Calculated properties

Q: What does r2SCAN+rVV10 give for CdCl2 (cadmium(II) chloride) [P-3m1]?
A: The volumetric mass density is 4.11 g/cm^3, the decomposition energy (negative if stable) is -121 meV atom⁻¹ and the cohesive energy is 2.75 eV/atom.
When CdCl2 (R-3m) is measured, the cohesive energy is 2.57 eV per atom (heats of formation). When CdCl2 (hexagonal, R-3m) is measured, the density is 4.05 g/cm³.

Q: What does r2SCAN give for AlGa2AsO7 [Cm]?
A: The volumetric mass density is 4.750 g/cm^3, the avg. NN distance rNN is 1.761 angstrom, the a is 6.371 angstrom, the b lattice parameter is 8.055 angstrom, the unit-cell parameter c is 5.079 angstrom and the ∠(a, c) of the conventional cell is 108.6 degrees.

Task: estimate the r2SCAN result for ErIrGa [Pnma].
Answer: volumetric mass density 12.87 g/cm^3, decomposition energy (negative if stable) -28 meV atom⁻¹ and electronic DOS g(EF) 0.50 per eV per atom

Q: What does r2SCAN give for monoclinic sodium azide?
A: The volumetric mass density is 1.957 g/cm^3, the avg. NN distance rNN is 1.493 angstrom, the a is 6.085 angstrom, the b lattice parameter is 3.629 angstrom, the unit-cell parameter c is 5.176 angstrom and the ∠(a, c) of the conventional cell is 105.1 degrees.
In the lab, it shows a = 6.211, b = 3.658, c = 5.323 Å (on the paper's own axes). In the lab, NaN3 (hexagonal, R-3m) shows a density of 1.846 g/cm³ (293 K).

Task: estimate the r2SCAN result for PdMgP [P-62m].
Answer: volumetric mass density 5.75 g/cm^3

Q: What does r2SCAN+rVV10 give for GaSr2AsTe5 [Cmc21]?
A: The volumetric mass density is 5.59 g/cm^3.

Q: What does r2SCAN give for Os5Re4B [P-6m2]?
A: The volumetric mass density is 20.97 g/cm^3, the decomposition energy (negative if stable) is 28 meV atom⁻¹, the cohesive energy is 7.72 eV/atom and the electronic DOS g(EF) is 0.54 per eV per atom.

Task: estimate the r2SCAN+rVV10 result for amorphous Nb52Ge24Ti24 oxide (remark: a learned potential made the glass).
Answer: gravimetric density 4.073 g/cm^3, tensile modulus 75.506 GPa, average cation coordination number 5.185, average nearest-neighbor bond length 1.898 angstrom and energy of formation ΔEf -2.682 eV/atom

Task: estimate the r2SCAN result for GaAl2InSb3As [Pm].
Answer: volumetric mass density 4.852 g/cm^3, avg. NN distance rNN 2.604 angstrom, a 7.130 angstrom, b lattice parameter 4.335 angstrom, unit-cell parameter c 7.516 angstrom and ∠(a, c) of the conventional cell 90.14 degrees

Q: What does r2SCAN give for In2Zn5S8 [I-4m2]?
A: The volumetric mass density is 4.16 g/cm^3, the decomposition energy (negative if stable) is 27 meV atom⁻¹ and the cohesive energy is 3.27 eV/atom.

Q: What does r2SCAN+U give for Cr6NiMgLi6O14 [R-3]?
A: The volumetric mass density is 4.46 g/cm^3 and the decomposition energy (negative if stable) is 13 meV atom⁻¹.

Q: What does r2SCAN give for IrFe3 [Fm-3m]?
A: The volumetric mass density is 11.74 g/cm^3, the decomposition energy (negative if stable) is 7 meV atom⁻¹, the cohesive energy is 5.44 eV/atom and the electronic DOS g(EF) is 0.28 per eV per atom.

Task: estimate the r2SCAN+rVV10 result for Al2RhMn [P4/mmm].
Answer: volumetric mass density 6.62 g/cm^3, decomposition energy (negative if stable) 35 meV atom⁻¹, cohesive energy 4.90 eV/atom and electronic DOS g(EF) 0.32 per eV per atom

Q: What does r2SCAN give for SnHgS3 [P21/m]?
A: The volumetric mass density is 5.67 g/cm^3, the decomposition energy (negative if stable) is 40 meV atom⁻¹ and the cohesive energy is 2.84 eV/atom.

Task: estimate the r2SCAN+rVV10 result for Ga2Te2S [Imm2].
Answer: volumetric mass density 5.01 g/cm^3, decomposition energy (negative if stable) 35 meV atom⁻¹ and cohesive energy 3.33 eV/atom

Q: What does r2SCAN give for Sc2SO6 [P212121]?
A: The volumetric mass density is 4.05 g/cm^3, the decomposition energy (negative if stable) is 307 meV atom⁻¹ and the cohesive energy is 5.65 eV/atom.